compound & symmetry & system & measured & functional & remark & result \\
\hline
Lu$_{x}$Sc$_{1-x}$VO$_{4}$ (x = 0.5) & I4$_{1}$/amd & random alloy & - & hybrid DFT (HSE06) & - & theoretical E$_{gap}$ with SO coupling 4.30 eV; theoretical bowing parameter b of the energy gap 0.08 eV \\
BaCaVO(PO$_{4}$)$_{2}$ & P2$_{1}$/c & (10$\bar{2}$) facet, Ba-terminated, with O beneath & - & r²SCAN+U & - & atom-projected moment m of the V atoms closest to the surface 0.71 μ_B \\
Ti$_{5}$B$_{2}$Sb & I4/mcm & - & - & DFT (r2SCAN) & - & volume per atom 14.6 Å³/atom \\
lanthanum indium oxide La$_{3}$InO$_{6}$ & Cmc2$_{1}$ & T = 300 K & - & DFT (r2SCAN) & - & heat-carrier mean free path (median) 45 nm; median phonon group velocity (heat-carrying modes) 2.5 km/s; median heat-carrier lifetime 14 ps \\
intermetallic Pd$_{2}$ZnIn$_{4}$ & R$\bar{3}$m & - & - & DFT (r2SCAN) & - & ħω_p (intraband, unscreened) 7.30 eV; unscreened plasma energy (minimum over polarisation directions) 6.78 eV; lowest plasmon frequency 11.57 eV; quasi-static Q$_{LSPR}$ (−ε$_{1}$/ε$_{2}$) at 633 nm 1.3; solar absorptance of an opaque sample 20 %; visible transmittance T$_{vis}$ at a film thickness of 10 nm 27 % \\
MgSiAs$_{2}$ & Pna2$_{1}$ & - & MgSiAs2 (I-42d): band gap = 1.83 eV & r²SCANh & - & theoretical lowest direct bandgap 2.449 eV \\
titanium aluminum antimonide Ti$_{5}$AlSb$_{2}$ & I4/mcm & (101) facet & - & DFT (r2SCAN) & - & γ$_{surf}$ 1.68 J/m^2 \\
lithium lutetium bromide Li$_{3}$LuBr$_{6}$ & C2 & - & - & hybrid DFT (HSE06) & - & theoretical electronic band gap 5.70 eV \\
strontium bismuth oxide SrBi$_{2}$O$_{6}$ & P$\bar{3}$1m & ε$_{biax}$ = +4.5% in the (10$\bar{1}$0) plane, all other strains zero & - & DFT (r2SCAN) & - & lowest ω$_{opt}$(Γ) (< 0 if imaginary) 74.74 1/cm \\
CaLaY2Ru & P4/mmm & - & - & DFT (r2SCAN) & - & spectral reflectance R(λ) at 450 nm 53 %; spectral reflectance R(λ) at 550 nm 47 %; spectral reflectance R(λ) at 633 nm 54 %; spectral reflectance R(λ) at 650 nm 56 % \\
intermetallic ScAu$_{3}$Al & C2/m & - & - & DFT (r2SCAN) & - & Sc 3d projected DOS at the Fermi level (states/eV per Sc atom) 0.42; Au 5d projected DOS at the Fermi level (states/eV per Au atom) 0.045; Al 3p projected DOS at the Fermi level (states/eV per Al atom) 0.22 \\
SrY3Se4 & Cmmm & - & - & r²SCAN+rVV10 & - & C$_{abs}$/V of a small sphere in water (400–700 nm) 38 μm²/μm³; C$_{abs}$/V of a small sphere in water (700–1350 nm) 14 μm²/μm³ \\
intermetallic Sc$_{3}$MgAu$_{4}$ & R$\bar{3}$m & - & - & DFT (r2SCAN) & - & real permittivity ε′ at 633 nm -5.5; ε″(633 nm) 6.4 \\
FeNi14Si & P4/mmm & - & - & r²SCAN + SOC & - & spin contribution to the magnetization 0.81 T \\
olivine-type Mn$_{2}$SiS$_{4}$ & Pnma & - & - & DFT (r2SCAN) & - & DOS effective mass m$_{d}$* of the conduction band 1.0 m0; conduction band effective density of states N$_{c}$ at 300 K 2.7e+19 cm⁻³; gap to the next-higher conduction band in the same spin channel 0.21 eV; hole mass 1.1 m0; valence-band density-of-states effective mass 1.8 m0; effective density of states at the valence band edge at 300 K 6e+19 cm⁻³ \\
Cs2ZrBrCl5 & Cm & - & - & DFT (r2SCAN) & - & nearest-neighbor distance averaged over Cl atoms 2.476 angstrom; nearest-neighbor distance averaged over Br atoms 2.653 angstrom \\
cesium neptunium fluoride Cs$_{3}$NpF$_{6}$ & C2/m & - & - & DFT (r2SCAN) & - & J$_{s}$ 0.18 T \\
Mg$_{3}$ZnPb$_{2}$S$_{4}$Se$_{2}$ & P1 & -0.75% equibiaxial strain in (001) & - & DFT-PBEsol & - & hole effective mass (harmonic mean over directions) 1.029 m0; energy relative to the unstrained structure 0.413 meV/atom; half-trace of the in-plane stress tensor (compression negative) -0.311 GPa \\
MnCo5 & P4/mmm & - & - & DFT (r2SCAN) & - & resistivity × MFP, worst axis 9.87 ×10⁻¹⁶ Ω m²; spin polarization of the current 63 % \\
barium hafnium sulfide Ba$_{2}$HfS$_{4}$ & I4/mmm & - & - & r²SCAN+rVV10 & - & avg. Bader vol. (Ba) 27.6 Å3; avg. Bader vol. (Hf) 11.7 Å3; avg. Bader vol. (S) 31.0 Å3 \\
Ba3Mg3In8 & Immm & - & - & DFT (r2SCAN) & - & plasma frequency 3.1 eV; root-mean-square Fermi velocity 0.59 ×10⁶ m/s; logarithmic moment ω$_{ln}$ of the Eliashberg function 9.9 meV; ħω̄_2 12 meV; λ⟨ω²⟩ 49 meV²; median phonon energy weighted by α²F(ω)/ω 9.9 meV \\
silver tungsten oxide Ag$_{2}$W$_{2}$O$_{7}$ & P$\bar{1}$ & F atom occupying an O lattice site (F$_{\mathrm{O}}$), Wyckoff site 2i, x = 0.17, y = 0.51, z = 0.7 & - & r²SCAN with HSE06 band edges & further charges may be stable & zero-phonon energy for hole capture at a centre of charge 0 2.19 eV; lattice reorganization energy λ (h⁺ capture, initial q = 0) 0.53 eV; avg. phonon energy (h⁺ capture at q = 0) 84 meV; lower bound on the Huang–Rhys factor S for hole capture in charge state 0 6.3; classical energy barrier for hole capture by multiphonon emission at charge 0 1.29 eV; peak emission energy E$_{em}$ for hole capture at charge 0 (if radiative) 1.66 eV \\
intermetallic Ta$_{2}$FeNiSn$_{2}$ & I$\bar{4}$2d & - & - & r²SCAN shifted to the HSE06 gap & - & ordinary refractive index at 589 nm 6.89; refractive index n$_{c}$ at 589 nm 6.73 \\
barium platinum germanide Ba$_{5}$Pt$_{2}$Ge & I4/mcm & - & - & DFT (r2SCAN) & - & resistivity × MFP, worst axis 81.8 ×10⁻¹⁶ Ω m²; spin polarization of the current -19 % \\